When Mn2Sb (P4/nmm) is measured, the ordered moment is 3.87 μB (Cu2Sb type, for Mn, M(II) site). With BLYP, we obtain for tetragonal dimanganese antimonide a local spin moment on Mn of 3.49 μ_B. In the lab, BaMn2As2 (I4/mmm) shows an ordered moment of 3.9 μB (ThCr2Si2 type, for Mn). Calculations on barium manganese arsenide [I4/mmm, #139] with PBEsol yield a local spin moment on Mn of 3.08 μ_B.